Computed values

Crystal, Symmetry, Functional, Result, measured
Ni2Ru3Rh6, P-1, r2SCAN meta-GGA, hull distance 64 meV/atom; cohesive energy 5.47 eV atom⁻¹; D(EF) 1.16 per eV per atom; γ_band 30.0 mJ/(mol K²); mass per unit volume 11.91 g/cm^3, -
Rb4KZn3F12, Im-3m, r2SCAN meta-GGA, hull distance 4 meV/atom; cohesive energy 3.66 eV atom⁻¹; D(EF) 0.25 per eV per atom; γ_band 12.0 mJ/(mol K²); mass per unit volume 4.34 g/cm^3, -
ZrCo4Si2, P42/mnm, r2SCAN meta-GGA, hull distance 54 meV/atom; cohesive energy 5.33 eV atom⁻¹; D(EF) 0.71 per eV per atom; γ_band 11.69 mJ/(mol K²); mass per unit volume 7.19 g/cm^3, -
YIn2, P6/mmm, r2SCAN meta-GGA, hull distance 48 meV/atom; cohesive energy 3.52 eV atom⁻¹; D(EF) 0.45 per eV per atom; γ_band 3.15 mJ/(mol K²); mass per unit volume 7.00 g/cm^3, -
Ba7Ir12B12, R-3m, r2SCAN meta-GGA, hull distance 0.0 meV/atom; cohesive energy 6.21 eV atom⁻¹; D(EF) 0.24 per eV per atom; γ_band 17.7 mJ/(mol K²); mass per unit volume 9.91 g/cm^3; ΔHf (incl. SOC) -0.583 eV atom⁻¹, -
Ni6PtCu2, C2/m, r2SCAN meta-GGA, hull distance 60 meV/atom; cohesive energy 4.60 eV atom⁻¹; D(EF) 0.99 per eV per atom; γ_band 20.97 mJ/(mol K²); mass per unit volume 10.99 g/cm^3; ΔHf (incl. SOC) 0.001 eV atom⁻¹, -
Hf3Co2RhAl3, P-62m, r2SCAN meta-GGA, hull distance 20 meV/atom; cohesive energy 5.61 eV atom⁻¹; D(EF) 0.53 per eV per atom; γ_band 11.25 mJ/(mol K²); mass per unit volume 9.72 g/cm^3; ΔHf (incl. SOC) -0.641 eV atom⁻¹, -
BaMg5Si3, Cmcm, r2SCAN meta-GGA, hull distance 37 meV/atom; cohesive energy 3.00 eV atom⁻¹; D(EF) 0.03 per eV per atom; γ_band 0.54 mJ/(mol K²); mass per unit volume 2.73 g/cm^3, -
TiNi15Si4, P4/mmm, r2SCAN meta-GGA, hull distance 5 meV/atom; cohesive energy 5.10 eV atom⁻¹; D(EF) 0.48 per eV per atom; γ_band 22.6 mJ/(mol K²); mass per unit volume 8.16 g/cm^3, -
Sb5Se5S2, C2/m, r2SCAN+rVV10, hull distance 87 meV/atom; cohesive energy 3.01 eV atom⁻¹; D(EF) 0.19 per eV per atom; γ_band 5.4 mJ/(mol K²); mass per unit volume 5.47 g/cm^3; ΔHf (incl. SOC) -0.195 eV atom⁻¹, -
Na2MgPb, P63/mmc, r2SCAN meta-GGA, hull distance 0.0 meV/atom; cohesive energy 1.92 eV atom⁻¹; D(EF) 0.016 per eV per atom; γ_band 0.16 mJ/(mol K²); mass per unit volume 4.05 g/cm^3; ΔHf (incl. SOC) -0.265 eV atom⁻¹, -
Ca2Cu3Si2, C2/m, r2SCAN meta-GGA, hull distance 68 meV/atom; cohesive energy 3.91 eV atom⁻¹; D(EF) 0.40 per eV per atom; γ_band 6.58 mJ/(mol K²); mass per unit volume 4.39 g/cm^3, -
BaNi2InSn, P4/nmm, r2SCAN meta-GGA, hull distance 134 meV/atom; cohesive energy 3.69 eV atom⁻¹; D(EF) 0.78 per eV per atom; γ_band 9.20 mJ/(mol K²); mass per unit volume 7.28 g/cm^3; ΔHf (incl. SOC) -0.296 eV atom⁻¹, -
LiIrGa2, Fm-3m, r2SCAN meta-GGA, hull distance 0.0 meV/atom; cohesive energy 4.13 eV atom⁻¹; D(EF) 0.36 per eV per atom; γ_band 3.36 mJ/(mol K²); mass per unit volume 10.27 g/cm^3; ΔHf (incl. SOC) -0.527 eV atom⁻¹, "Sommerfeld coefficient = 5.52 mJ/(mol K²) (by heat capacity, on a polycrystal)"
Fe2CoPt6, Fmmm, r2SCAN meta-GGA, hull distance 0.0 meV/atom; cohesive energy 5.64 eV atom⁻¹; D(EF) 0.45 per eV per atom; γ_band 9.54 mJ/(mol K²); mass per unit volume 17.31 g/cm^3; ΔHf (incl. SOC) -0.267 eV atom⁻¹, -
La2InSn5, Pbam, r2SCAN meta-GGA, hull distance 0.0 meV/atom; cohesive energy 3.90 eV atom⁻¹; D(EF) 0.47 per eV per atom; γ_band 8.88 mJ/(mol K²); mass per unit volume 7.43 g/cm^3; ΔHf (incl. SOC) -0.584 eV atom⁻¹, -
Y2S, P4/nmm, r2SCAN+rVV10, hull distance 9 meV/atom; cohesive energy 5.46 eV atom⁻¹; D(EF) 0.34 per eV per atom; γ_band 2.37 mJ/(mol K²); mass per unit volume 4.54 g/cm^3, -
MgZr2Rh3, Cmmm, r2SCAN meta-GGA, hull distance 44 meV/atom; cohesive energy 5.71 eV atom⁻¹; D(EF) 0.50 per eV per atom; γ_band 7.08 mJ/(mol K²); mass per unit volume 8.49 g/cm^3, -
K2Cu2PdSe4, C2/m, r2SCAN meta-GGA, hull distance 69 meV/atom; cohesive energy 3.29 eV atom⁻¹; D(EF) 0.33 per eV per atom; γ_band 7.11 mJ/(mol K²); mass per unit volume 5.13 g/cm^3, -
Ti5Ga2Ge, I4/mcm, r2SCAN meta-GGA, hull distance 55 meV/atom; cohesive energy 4.66 eV atom⁻¹; D(EF) 0.61 per eV per atom; γ_band 11.44 mJ/(mol K²); mass per unit volume 5.71 g/cm^3, -
Mg2Rh3Ge, P-3m1, r2SCAN meta-GGA, hull distance 0.0 meV/atom; cohesive energy 4.60 eV atom⁻¹; D(EF) 0.22 per eV per atom; γ_band 3.12 mJ/(mol K²); mass per unit volume 8.47 g/cm^3, -
Ba2YGeS5, Cmc21, r2SCAN+rVV10, hull distance 71 meV/atom; cohesive energy 5.06 eV atom⁻¹; D(EF) 0.04 per eV per atom; γ_band 0.81 mJ/(mol K²); mass per unit volume 4.18 g/cm^3, -
La4AgAu3, Pm, r2SCAN meta-GGA, hull distance 1 meV/atom; cohesive energy 4.35 eV atom⁻¹; D(EF) 0.69 per eV per atom; γ_band 13.04 mJ/(mol K²); mass per unit volume 9.35 g/cm^3; ΔHf (incl. SOC) -0.763 eV atom⁻¹, -
AgSbTeSe, P4/mmm, r2SCAN+rVV10, hull distance 75 meV/atom; cohesive energy 2.90 eV atom⁻¹; D(EF) 0.29 per eV per atom; γ_band 2.68 mJ/(mol K²); mass per unit volume 7.13 g/cm^3; ΔHf (incl. SOC) -0.102 eV atom⁻¹, -